| formula | space group | case | observed | theory | remark | result |
|---|---|---|---|---|---|---|
| Sc6PtSn2 | P-62m | - | - | r2SCAN meta-GGA | - | elastic constant (C11) 122 GPa; elastic constant (C12) 54.2 GPa; elastic constant (C13) 75.0 GPa; elastic constant (C33) 76.9 GPa; elastic constant (C44) 54.3 GPa |
| CaPt2Zn4 | P42/mnm | - | - | DFT (PBEsol) | - | bulk modulus 106 GPa |
| Rb3TaPoSe3 | R3m | - | - | r2SCAN meta-GGA | - | r2SCAN gap without the coupling 2.30 eV |
| SrPt2Al2 | I4/mmm | - | - | r2SCAN meta-GGA | - | states at the Fermi level per eV per atom of its element (Sr 4d) 0.37; states at the Fermi level per eV per atom of its element (Pt 5d) 0.21; states at the Fermi level per eV per atom of its element (Al 3p) 0.40 |
| BaZnO2 | Pnma | (100)-oriented surface, t_film = 9.0 Å | - | HSE06 hybrid DFT | - | surface ionization energy 3.84 eV |
| In4Ga4As7Sb | Pm | V_Ga[0] (site 1 of 4), 32-atom simulation cell | - | HSE06 hybrid DFT | - | calculated gap between filled and empty levels 0.000 eV |
| 15R-ZnS | - | - | ZnS (zincblende, F-43m): band gap 3.54 eV (300 K, direct); ZnS (β, F-43m): band gap 3.54 eV (300 K) | GW (G0W0@r2SCAN) | - | calculated least direct gap 3.75 eV; quasiparticle weight at valence top 0.78; quasiparticle weight at conduction bottom 0.81; calculated band gap with spin-orbit coupling 3.73 eV; calculated least direct gap with spin-orbit coupling 3.73 eV |
| AgOsOCl4 | P-1 | - | - | r2SCAN+rVV10 | - | net spin moment (with spin-orbit coupling) 0.15 μB per formula unit |
| BiMgS2Br | C2/m | - | - | r2SCAN shifted to the HSE06 gap | - | onset of direct absorption at 1 per μm 3.16 eV; calculated onset above band gap 0.14 eV; onset of direct absorption at 10 per μm 3.52 eV; direct absorption at 589 nm 0.00 per μm; efficiency of an ideal solar cell 0.5 μm thick by direct absorption 2.9 % |
| MgIn/ZnO (000-1) Schottky contact | - | - | - | r2SCAN with HSE06 band edges | this method failed its lab check | electron barrier 0.16 eV; hole barrier 2.34 eV |
| MgFe5 | F-43m | - | - | r2SCAN meta-GGA | - | unscreened plasma energy of free electrons 4.90 eV; lowest plasmon 13.02 eV; plasmonic quality −ε1/ε2 at 633 nm 0.09; sunlight absorbed by an opaque piece 36 %; daylight through a 10 nm film 23 %; mean interband ε2 from 800 to 2500 nm 36 |
| rhombohedral perovskite BiAlO3 | - | (10-14)-oriented surface | - | r2SCAN meta-GGA | - | surface energy 1.20 J/m² |
| Ca5Rh2Ag2 | Cmce | - | - | r2SCAN meta-GGA | - | states at the Fermi level per eV per atom of its element (Ca 3d) 0.31; states at the Fermi level per eV per atom of its element (Rh 4d) 0.55; states at the Fermi level per eV per atom of its element (Ag 4d) 0.010 |
| C11H14Cl2N2Sn | P-1 | - | - | r2SCAN+SOC | - | valence spin splitting 0.00 meV; valence spin splitting coefficient α 0.00 eV Å; conduction spin splitting 0.00 meV; conduction spin splitting coefficient α 0.00 eV Å |
| Ba2CaAlGe2 | Ibam | - | - | r2SCAN meta-GGA | - | states at the Fermi level per eV per atom of its element (Ba 5d) 0.82; states at the Fermi level per eV per atom of its element (Ca 3d) 0.30; states at the Fermi level per eV per atom of its element (Al 3p) 0.15; states at the Fermi level per eV per atom of its element (Ge 4s) 0.016; states at the Fermi level per eV per atom of its element (Ge 4p) 0.10 |
| K6V3Cl14 | P3 | - | - | r2SCAN+U+rVV10 | - | other spins edge below the valence band top 2.03 eV; other spins edge above the conduction band bottom 0.90 eV |
| C13H16N4O3 | P-1 | - | - | r2SCAN+rVV10 | - | mean electron effective mass 6.00 electron masses |
| TiCr5Ge2 | P-4m2 | at 12 GPa | - | LAK | - | density of states within about 0.2 eV of the Fermi level 0.605 states/eV per atom |
| VNiGe | P21/m | (010)-oriented surface, t_film = 10.1 Å | - | DFT (PBEsol) | - | calculated band gap 0.00 eV |
| La2Cu2Si | Cmmm | - | - | r2SCAN meta-GGA | - | unscreened plasma energy of free electrons 3.36 eV; least unscreened plasma energy over polarisations 3.10 eV; lowest plasmon 12.79 eV; sunlight absorbed by an opaque piece 42 %; daylight through a 10 nm film 23 %; width of hyperbolic range 0.00 eV |
| alpha-HfNBr | - | p-type conduction | - | r2SCAN+SOC | - | Seebeck coefficient at 900 K (doping 1e+18 per cm³) 612 μV/K; Seebeck coefficient at 900 K (doping 1e+19 per cm³) 414 μV/K; Seebeck coefficient at 900 K (doping 1e+20 per cm³) 217 μV/K; Seebeck coefficient at 900 K (doping 1e+21 per cm³) 75 μV/K |
| LaScGa2 | P4/mmm | +0.5% uniaxial strain along [001] | - | r2SCAN+SOC | - | volume 22.5 Å³ per atom |
| c-BN | - | - | electronic permittivity 4.5, refractive index 2.1 (zincblende); BN (hexagonal layered (hBN), P63/mmc): size of the birefringence 0.9 (single crystal, at 250 nm, optically negative, imaging spectroscopic ellipsometry) | DFT (PBEsol) | - | mean electronic relative permittivity 4.632; long-wavelength refractive index (mean over directions) 2.152; birefringence (extraordinary less ordinary index) 0.000 |
| MgTi2O4 | I41/a | - | - | HSE06 hybrid DFT | - | calculated band gap 1.76 eV |
| Ag2CdSnS4 | Pc | Li on Cd's site, in the growth that favours it most | - | r2SCAN+rVV10 with HSE06 band edges | further charges may be stable | formation energy with Fermi level in mid gap 0.34 eV |
| In3F5 | Pm | - | - | r2SCAN+rVV10 | - | formation energy -2.36 eV per atom |
| CoTa9O24 | P1 | - | - | HSE06 hybrid DFT | - | calculated least direct gap 3.72 eV |
| V4Ru5In | P4/mmm | - | - | r2SCAN meta-GGA | - | mean Bader basin volume (V) 9.2 Å³; mean Bader basin volume (Ru) 17.5 Å³; mean Bader basin volume (In) 16.2 Å³ |
| Fe4Rh3Pt2 | C2/m | - | - | r2SCAN meta-GGA | - | site moments (Pt) 0.47 μB |
| BaZn2SnCl8 | P-3 | - | - | r2SCAN+rVV10 | - | mean Bader charge (Ba) 1.70 e; mean Bader charge (Zn) 1.16 e; mean Bader charge (Sn) 1.37 e; mean Bader charge (Cl) -0.67 e |
| MnFe6Ni | P-6m2 | double counting: fixed, bands: r2scan, kelvin: 600 | - | r2SCAN+DMFT at 600 K with a fixed double counting | - | magnetic ions' share of the states at the poorer edge of the gap by DMFT, taken as 0 if there is no gap or a wide band sets it 0.00 % |
| HfGa3/4H-SiC (0001) Schottky contact | - | - | - | r2SCAN meta-GGA | - | interface energy 1.59 J/m² |